Calculated properties

When BeHfF6 in P1 is calculated with DFT-r2SCAN (remark: without LO-TO splitting), the highest Γ-point phonon frequency is 890 cm-1. We ran DFT-PBEsol on Na3As-type sodium antimonide (-1% isotropic strain within the (0001) plane) (remark: without LO-TO splitting) and found that its highest Γ-point phonon frequency is 205 cm-1. We ran DFT-PBEsol on InBN$_2$ in #115 (remark: without LO-TO splitting) and found that its highest Γ-point phonon frequency is 881 cm-1. When Ti$_3$WAl$_2$C$_2$ in #156 is calculated with PET-MAD-S 1.6 (machine-learned potential) (remark: without LO-TO splitting), the highest Γ-point phonon frequency is 633 cm-1. When B1 strontium sulphide is calculated with DFT-PBE (remark: without LO-TO splitting), the highest Γ-point phonon frequency is 173 cm-1. In experiments on SrS (Fm-3m), the zone-centre TO phonon is 194 cm⁻¹ (NaCl type). When Li$_2$PtSb in #216 is calculated with DFT-PBEsol (remark: without LO-TO splitting), the highest Γ-point phonon frequency is 372 cm-1. When NiPtCu$_2$ in #139 is calculated with DFT-PBEsol (remark: without LO-TO splitting), the highest Γ-point phonon frequency is 254 cm-1. We ran PET-OMAD-S (machine-learned potential) on BaTaO3 in Pm-3m (+1.5% biaxial strain in the (111) plane) (remark: without LO-TO splitting) and found that its highest Γ-point phonon frequency is 543 cm-1. When CsHgScSe$_3$ in #11 is calculated with r2SCAN+rVV10 (remark: without LO-TO splitting), the highest Γ-point phonon frequency is 259 cm-1. We ran DFT-PBEsol on Al4PAsSb2 in I-42m (remark: without LO-TO splitting) and found that its highest Γ-point phonon frequency is 378 cm-1. When Al5PAs4 in I-4 (-3% biaxial strain in the (001) plane) is calculated with PET-OMat-S+D3(BJ) (machine-learned potential) (remark: without LO-TO splitting), the highest Γ-point phonon frequency is 438 cm-1. We ran DFT-PBEsol on TaNb in #129 (remark: without LO-TO splitting) and found that its highest Γ-point phonon frequency is 218 cm-1. When double perovskite Ca$_2$InNbO$_6$ is calculated with DFT-r2SCAN (remark: without LO-TO splitting), the highest Γ-point phonon frequency is 774 cm-1. We ran PET-OMAD-S (machine-learned potential) on 2H-aluminum nitride (remark: without LO-TO splitting) and found that its highest Γ-point phonon frequency is 712 cm-1. Experimentally, AlN (F-43m) has a highest zone-centre phonon of 646 cm⁻¹ (film, infrared spectroscopic ellipsometry). When Ti$_2$VCN$_2$ in #107 is calculated with SevenNet-l3i5 (machine-learned potential) (remark: without LO-TO splitting), the highest Γ-point phonon frequency is 687 cm-1. When ZnCdSeTe in #25 is calculated with PET-OMAD-S (machine-learned potential) (remark: without LO-TO splitting), the highest Γ-point phonon frequency is 186 cm-1. We ran PET-OMat-S (machine-learned potential) on ScInN$_2$ in #123 (remark: without LO-TO splitting) and found that its highest Γ-point phonon frequency is 499 cm-1. We ran PET-OMat-S (machine-learned potential) on B2 MgY in #221 (remark: without LO-TO splitting) and found that its highest Γ-point phonon frequency is 220 cm-1. We ran DFT-PBEsol on YScAlN$_3$ in #156 (remark: without LO-TO splitting) and found that its highest Γ-point phonon frequency is 660 cm-1. We ran SevenNet-l3i5 (machine-learned potential) on hcp magnesium metal (remark: without LO-TO splitting) and found that its highest Γ-point phonon frequency is 213 cm-1. Measurements on Mg (P63/mmc) find a highest zone-centre phonon of 7.23 THz (hcp, 290 K, Γ3+ mode, from force-constant fit to measured phonon data). When Tl$_2$Ni$_3$S$_4$ in #69 is calculated with DFT-r2SCAN (remark: without LO-TO splitting), the highest Γ-point phonon frequency is 376 cm-1. We ran DFT-r2SCAN on NdTiNbO$_6$ in #14 (remark: without LO-TO splitting) and found that its highest Γ-point phonon frequency is 862 cm-1. When KAg$_2$P in #70 is calculated with r2SCAN+rVV10 (remark: without LO-TO splitting), the highest Γ-point phonon frequency is 424 cm-1. When tetragonal perovskite rubidium calcium fluoride is calculated with DFT-HSE06 (remark: without LO-TO splitting), the highest Γ-point phonon frequency is 450 cm-1.